Simulation summary

Calculations on Ba₆Si in #164 with r2SCAN yield a largest site-resolved magnetic moment of 0.06 μB, a μ0M of 0.00 T and an energy of the lowest non-ferromagnetic order relative to the ferromagnetic state of -12 meV per magnetic atom. With r2SCAN, we obtain for CrNiSi in #62 a largest site-resolved magnetic moment of 2.96 μB, a μ0M of 0.00 T, a spin polarization ratio at the Fermi energy (absolute value) of 0.00 % and an energy of the lowest non-ferromagnetic order relative to the ferromagnetic state of -102 meV per magnetic atom. With r2SCAN+rVV10, we obtain for Ag₁₆PdIn₁₅Te₂₄Se₈ in #1 a largest site-resolved magnetic moment of 0.66 μB, a μ0M of 0.00 T and an energy of the lowest non-ferromagnetic order relative to the ferromagnetic state of -32 meV per magnetic atom. Calculations on KFeO₂ (potassium ferrite) in #122 with HSE06 yield a largest site-resolved magnetic moment of 3.72 μB, a μ0M of 0.00 T and an energy of the lowest non-ferromagnetic order relative to the ferromagnetic state of -305 meV per magnetic atom. As measured, KFeO2 (Pbca) has an ordered moment of 3.91 μB (for Fe, neutron powder diffraction). Calculations on ZrTiCo in #74 with r2SCAN (remark: the magnetic order is undecided) yield a largest site-resolved magnetic moment of 0.45 μB, a μ0M of 0.00 T, a spin polarization ratio at the Fermi energy (absolute value) of 0.00 % and an energy of the lowest non-ferromagnetic order relative to the ferromagnetic state of -1 meV per magnetic atom. With r2SCAN+rVV10, we obtain for FeVS₂ in #15 a largest site-resolved magnetic moment of 3.26 μB and a μ0M of 0.00 T. With r2SCAN, we obtain for Ba₂MnO₃ in #15 a largest site-resolved magnetic moment of 3.60 μB, a μ0M of 0.00 T and an energy of the lowest non-ferromagnetic order relative to the ferromagnetic state of -182 meV per magnetic atom. Calculations on TiTaNb in #42 with r2SCAN yield a largest site-resolved magnetic moment of 0.58 μB, a μ0M of 0.00 T, a spin polarization ratio at the Fermi energy (absolute value) of 0.00 % and an energy of the lowest non-ferromagnetic order relative to the ferromagnetic state of -6 meV per magnetic atom. With r2SCAN, we obtain for Mg₄MnB₁₀ in #191 (remark: the magnetic order is undecided) a largest site-resolved magnetic moment of 3.12 μB, a μ0M of 0.00 T, a spin polarization ratio at the Fermi energy (absolute value) of 0.00 % and an energy of the lowest non-ferromagnetic order relative to the ferromagnetic state of -3 meV per magnetic atom. Calculations on rhombohedral lanthanum ferrite with HSE06 yield a largest site-resolved magnetic moment of 3.97 μB, a μ0M of 0.00 T and an energy of the lowest non-ferromagnetic order relative to the ferromagnetic state of -227 meV per magnetic atom. As measured, LaFeO3 (orthoferrite (perovskite), Pnma) has a saturation magnetisation of 0.00829 T (298 K, weak net moment of canted antiferromagnet). As measured, LaFeO3 (orthorhombic perovskite, Pnma) has an ordered moment of 4.6 μB (for Fe). With r2SCAN, we obtain for PaPt3B2 in Cmmm (remark: the magnetic order is undecided) a largest site-resolved magnetic moment of 0.80 μB, a μ0M of 0.00 T, a spin polarization ratio at the Fermi energy (absolute value) of 0.00 % and an energy of the lowest non-ferromagnetic order relative to the ferromagnetic state of -3 meV per magnetic atom. With r2SCAN+U, we obtain for Ni₄FeO₅ in #87 a largest site-resolved magnetic moment of 3.41 μB and a μ0M of 0.00 T. Calculations on Mn3GaN in Cmcm with r2SCAN yield a largest site-resolved magnetic moment of 3.21 μB, a μ0M of 0.55 T, a spin polarization ratio at the Fermi energy (absolute value) of 21 % and an energy of the lowest non-ferromagnetic order relative to the ferromagnetic state of -87 meV per magnetic atom. In experiments on Mn3GaN (cubic, Pm-3m), the ordered moment is 2.34 μB (for Mn, 4.2 K). With r2SCAN+rVV10, we obtain for Co₃Mn₄SiO₁₃(OH)₃ in #1 a largest site-resolved magnetic moment of 2.43 μB, a μ0M of 0.00 T and an energy of the lowest non-ferromagnetic order relative to the ferromagnetic state of -26 meV per magnetic atom. With r2SCAN, we obtain for Cd₄Zn₉Mn₂Ge₃S₁₈ in #156 a largest site-resolved magnetic moment of 4.13 μB, a μ0M of 0.00 T and an energy of the lowest non-ferromagnetic order relative to the ferromagnetic state of -115 meV per magnetic atom. Calculations on Mn₂CoPo₃ in #36 with r2SCAN yield a largest site-resolved magnetic moment of 4.39 μB, a μ0M of 0.00 T and a spin polarization ratio at the Fermi energy (absolute value) of 0.00 %. With r2SCAN+rVV10, we obtain for TiV₂O₄ in #12 a largest site-resolved magnetic moment of 1.76 μB, a μ0M of 0.00 T and an energy of the lowest non-ferromagnetic order relative to the ferromagnetic state of -200 meV per magnetic atom. With r2SCAN, we obtain for NbWCo2 in P-3 (remark: the magnetic order is undecided) a largest site-resolved magnetic moment of 1.99 μB, a μ0M of 0.75 T, a spin polarization ratio at the Fermi energy (absolute value) of 25 % and an energy of the lowest non-ferromagnetic order relative to the ferromagnetic state of 0.0 meV per magnetic atom. Calculations on Nb₃Fe₂₀B₆ in #225 with r2SCAN yield a largest site-resolved magnetic moment of 2.47 μB, a μ0M of 1.60 T, a spin polarization ratio at the Fermi energy (absolute value) of 55 % and an energy of the lowest non-ferromagnetic order relative to the ferromagnetic state of 152 meV per magnetic atom. Calculations on Sr₃Co₂Ni₄P₆ in #71 with r2SCAN yield a largest site-resolved magnetic moment of 1.11 μB, a μ0M of 0.00 T, a spin polarization ratio at the Fermi energy (absolute value) of 0.00 % and an energy of the lowest non-ferromagnetic order relative to the ferromagnetic state of -26 meV per magnetic atom. Calculations on GeV₂O₄ in #227 with r2SCAN+U yield a largest site-resolved magnetic moment of 2.16 μB, a μ0M of 0.00 T and an energy of the lowest non-ferromagnetic order relative to the ferromagnetic state of -277 meV per magnetic atom. With HSEsol, we obtain for Lu8FeGe3O20 in P1 a largest site-resolved magnetic moment of 2.95 μB, a μ0M of 0.00 T and an energy of the lowest non-ferromagnetic order relative to the ferromagnetic state of -2 meV per magnetic atom. Calculations on PbCu₂FeSe₄ in #121 with r2SCAN yield a largest site-resolved magnetic moment of 3.43 μB, a μ0M of 0.00 T, a spin polarization ratio at the Fermi energy (absolute value) of 0.00 % and an energy of the lowest non-ferromagnetic order relative to the ferromagnetic state of -21 meV per magnetic atom. With r2SCAN, we obtain for TbFeB4 in Pbam (remark: 4f moments left out; the magnetic order is undecided) a largest site-resolved magnetic moment of 1.64 μB, a μ0M of 0.30 T, a spin polarization ratio at the Fermi energy (absolute value) of 33 % and an energy of the lowest non-ferromagnetic order relative to the ferromagnetic state of 1 meV per magnetic atom.